{"formula": "MgTiNi₂Bi₂", "sg": "I-42d", "xc": "DFT (r2SCAN)", "S_vib(50 K) [J/(mol K)]": 20.4, "S_vib(100 K) [J/(mol K)]": 66.6, "S_vib(200 K) [J/(mol K)]": 145.8, "S_vib(298 K) [J/(mol K)]": 200.4, "S_vib(600 K) [J/(mol K)]": 301.2, "S_vib(1000 K) [J/(mol K)]": 377.4}
{"formula": "Ca₃Ge₂Si₂", "sg": "C2/m", "xc": "DFT (r2SCAN)", "hull distance [meV per atom]": 40, "cohesive energy per atom [eV per atom]": 3.91, "DOS(EF) [per eV per atom]": 0.25, "Sommerfeld parameter γ from the bare DOS at EF [mJ/(mol K²)]": 4.06, "ρ_calc [g/cm3]": 3.29}
{"formula": "amorphous Ge₃₇Si₁₈Se₄₅ (at.%)", "xc": "r2SCAN+rVV10", "remark": "a learned potential made the glass", "S_vib(300 K) [k_B per atom]": 4.27, "vibrational zero-point energy [meV per atom]": 34.2}
{"formula": "Sc₂CoIn", "sg": "P4/mmm", "case": "-1% (100) biaxial strain", "xc": "PBEsol+DMFT", "electronic specific heat coefficient [mJ/(mol K²)]": 12.696}
{"formula": "Ni3PdSi4", "sg": "Pmm2", "xc": "DFT (r2SCAN)", "hull distance [meV per atom]": 103, "cohesive energy per atom [eV per atom]": 4.98, "DOS(EF) [per eV per atom]": 0.25, "Sommerfeld parameter γ from the bare DOS at EF [mJ/(mol K²)]": 4.80, "ρ_calc [g/cm3]": 6.79}
{"formula": "Ni₃Sb", "sg": "I4/mmm", "xc": "PBEsol+DMFT", "electronic specific heat coefficient [mJ/(mol K²)]": 11.520}
{"formula": "AgAl₃", "sg": "Cmcm", "xc": "DFT (r2SCAN)", "wavenumber of the lowest-lying optical phonon at the Brillouin zone centre (negative if imaginary) [1/cm]": 73.38, "αV/3 (300 K) [ppm/°C]": 18.41, "average Grüneisen parameter at 300 K": 2.215, "Cp at 300 K [J/(mol K)]": 96.92, "standard entropy at 298.15 K [J/(mol K)]": 127.56}
{"formula": "Ba₂Rh₄Sb₃As", "sg": "P-4m2", "xc": "DFT (r2SCAN)", "hull distance [meV per atom]": 72, "cohesive energy per atom [eV per atom]": 4.41, "DOS(EF) [per eV per atom]": 0.53, "Sommerfeld parameter γ from the bare DOS at EF [mJ/(mol K²)]": 12.4, "ρ_calc [g/cm3]": 8.31, "formation energy with SOC [eV per atom]": -0.775}
{"formula": "ScYN₂", "sg": "P4/nmm", "xc": "DFT (r2SCAN)", "standard entropy at 298.15 K [J/(mol K)]": 75.64}
{"formula": "TaCo2P2", "sg": "P-3m1", "xc": "PBEsol+DMFT", "electronic specific heat coefficient [mJ/(mol K²)]": 7.305}
{"formula": "Ta₃Si₂", "sg": "P4/mbm", "xc": "DFT (r2SCAN)", "hull distance [meV per atom]": 44, "cohesive energy per atom [eV per atom]": 7.25, "DOS(EF) [per eV per atom]": 0.57, "Sommerfeld parameter γ from the bare DOS at EF [mJ/(mol K²)]": 6.75, "ρ_calc [g/cm3]": 12.74, "formation energy with SOC [eV per atom]": -0.614}
{"formula": "Ta₃Cr₂", "sg": "I4/mmm", "case": "+1.2% (001) biaxial strain", "xc": "PBEsol+DMFT", "electronic specific heat coefficient [mJ/(mol K²)]": 16.065}
{"formula": "co-substituted AgIn (Zn on 2/10 Ag sites, Bi on 2/10 In sites)", "xc": "DFT (r2SCAN)", "remark": "it fails the test of stability", "relative formation volume [%]": -3.52, "formation energy [eV/atom]": 0.0432, "ΔE vs. competing phases [eV/atom]": 0.087}
{"formula": "BaAgIn₃", "sg": "Cmcm", "xc": "DFT (r2SCAN)", "hull distance [meV per atom]": 0.0, "cohesive energy per atom [eV per atom]": 2.89, "DOS(EF) [per eV per atom]": 0.42, "Sommerfeld parameter γ from the bare DOS at EF [mJ/(mol K²)]": 5.00, "ρ_calc [g/cm3]": 6.94}
{"formula": "Ta₄GeB₂As", "sg": "P-6m2", "xc": "DFT (r2SCAN)", "hull distance [meV per atom]": 41, "cohesive energy per atom [eV per atom]": 7.02, "DOS(EF) [per eV per atom]": 0.43, "Sommerfeld parameter γ from the bare DOS at EF [mJ/(mol K²)]": 8.16, "ρ_calc [g/cm3]": 12.62, "formation energy with SOC [eV per atom]": -0.652}
{"formula": "LaAu2AlSn", "sg": "P4/nmm", "xc": "DFT (r2SCAN)", "hull distance [meV per atom]": 0.0, "cohesive energy per atom [eV per atom]": 4.30, "DOS(EF) [per eV per atom]": 0.36, "Sommerfeld parameter γ from the bare DOS at EF [mJ/(mol K²)]": 4.25, "ρ_calc [g/cm3]": 10.01, "formation energy with SOC [eV per atom]": -0.795}
{"formula": "CuSb", "sg": "P63/mmc", "xc": "r2SCAN, quasi-harmonic to first order, at constant pressure, with the electrons' part, if any", "constant-pressure heat capacity Cp at 300 K computed with the r2SCAN functional [J/(mol K)]": 50.8}
{"formula": "Al₂Ti₅N₃", "sg": "R-3m", "xc": "a learned potential, harmonic, on a structure that the potential relaxed and DFT didn't", "ω_upper/ω_lower of the lowest phonon gap (MLIP, 1 if none)": 1.38, "ZPE (MLIP) [meV per atom]": 67.3, "harmonic lattice entropy at 298 K from ML force field phonons [J/(mol K)]": 167}
{"formula": "WC-type MoP", "case": "-1% (11-20) biaxial strain", "measured": "MoP (P-6m2): Sommerfeld coefficient = 2.38 mJ/(mol K²) (from the heat capacity, on a single crystal)", "xc": "PBEsol+DMFT", "electronic specific heat coefficient [mJ/(mol K²)]": 2.012}
{"formula": "Re₃PtFe₄", "sg": "Fmm2", "xc": "PBEsol+DMFT", "electronic specific heat coefficient [mJ/(mol K²)]": 20.792}
{"formula": "Sc₂V₄Cu₃C₃", "sg": "C2/c", "xc": "DFT (r2SCAN)", "hull distance [meV per atom]": 42, "cohesive energy per atom [eV per atom]": 5.55, "DOS(EF) [per eV per atom]": 0.76, "Sommerfeld parameter γ from the bare DOS at EF [mJ/(mol K²)]": 21.6, "ρ_calc [g/cm3]": 5.85}
{"formula": "γ'-MoC", "sg": "P63/mmc", "measured": "MoC (phase not stated): Sommerfeld coefficient = 4.4 mJ/(mol K²) (nearly stoichiometric, composition closest to 1:1)", "xc": "PBEsol+DMFT", "electronic specific heat coefficient [mJ/(mol K²)]": 1.540}
{"formula": "MgGa2PbN4", "sg": "I-42m", "xc": "DFT (r2SCAN)", "wavenumber of the lowest-lying optical phonon at the Brillouin zone centre (negative if imaginary) [1/cm]": 139.7, "αV/3 (300 K) [ppm/°C]": 4.155, "average Grüneisen parameter at 300 K": 0.801, "Cp at 300 K [J/(mol K)]": 147.68, "standard entropy at 298.15 K [J/(mol K)]": 147.04}
{"formula": "HfNiCuIn", "sg": "F-43m", "xc": "DFT-PBEsol", "wavenumber of the lowest-lying optical phonon at the Brillouin zone centre (negative if imaginary) [1/cm]": 132.3, "αV/3 (300 K) [ppm/°C]": 11.92, "average Grüneisen parameter at 300 K": 2.049, "Cp at 300 K [J/(mol K)]": 99.32, "standard entropy at 298.15 K [J/(mol K)]": 152.32}
{"formula": "amorphous Ti67Nb17Ga9Zr7 oxide", "xc": "r2SCAN+rVV10", "remark": "a learned potential made the glass", "S_vib(300 K) [k_B per atom]": 2.12, "vibrational zero-point energy [meV per atom]": 73.7}
{"formula": "Ti₂CoPt₂Si₄", "sg": "P-3m1", "xc": "PBEsol+DMFT", "electronic specific heat coefficient [mJ/(mol K²)]": 19.566}
{"formula": "ZrIrAl5", "sg": "P4/mmm", "xc": "DFT (r2SCAN)", "hull distance [meV per atom]": 20, "cohesive energy per atom [eV per atom]": 5.09, "DOS(EF) [per eV per atom]": 0.31, "Sommerfeld parameter γ from the bare DOS at EF [mJ/(mol K²)]": 5.18, "ρ_calc [g/cm3]": 5.84, "formation energy with SOC [eV per atom]": -0.685}
{"formula": "ScZr₈Co₉Ni₃Sn₉", "sg": "P31m", "case": "double counting: fixed, bands: r2scan, kelvin: 600", "xc": "r2SCAN+DMFT at 600 K with a fixed double counting", "magnetic-ion character at the poorer band edge in DMFT, set to 0 if gapless or if a wide band determines the gap [%]": 0.00, "electronic heat capacity coefficient by DMFT [mJ/(mol K²)]": 144}
{"formula": "alpha-BaCu₂Se₂", "xc": "DFT (r2SCAN)", "S_vib(50 K) [J/(mol K)]": 32.5, "S_vib(100 K) [J/(mol K)]": 88.0, "S_vib(200 K) [J/(mol K)]": 163.5, "S_vib(298 K) [J/(mol K)]": 211.5, "S_vib(600 K) [J/(mol K)]": 297.0, "S_vib(1000 K) [J/(mol K)]": 360.5}
{"formula": "OsSi2", "sg": "C2/m", "measured": "OsSi2 (Cmce): formation enthalpy = -114.7 kJ/mol, or -0.3963 eV/atom; OsSi2 (orthorhombic, Cmce): density = 9.66 g/cm³", "xc": "DFT (r2SCAN)", "hull distance [meV per atom]": 72, "cohesive energy per atom [eV per atom]": 6.23, "DOS(EF) [per eV per atom]": 0.09, "Sommerfeld parameter γ from the bare DOS at EF [mJ/(mol K²)]": 0.63, "ρ_calc [g/cm3]": 9.64, "formation energy with SOC [eV per atom]": -0.387}
{"formula": "Ag₂Al₂Se₃S", "sg": "C2", "xc": "DFT (r2SCAN)", "αV/3 (300 K) [ppm/°C]": 5.460, "average Grüneisen parameter at 300 K": 0.575, "Cp at 300 K [J/(mol K)]": 182.96, "standard entropy at 298.15 K [J/(mol K)]": 289.36}
{"formula": "La₂O", "sg": "P4/mmm", "xc": "DFT (r2SCAN)", "hull distance [meV per atom]": 40, "cohesive energy per atom [eV per atom]": 5.57, "DOS(EF) [per eV per atom]": 0.99, "Sommerfeld parameter γ from the bare DOS at EF [mJ/(mol K²)]": 7.02, "ρ_calc [g/cm3]": 7.05}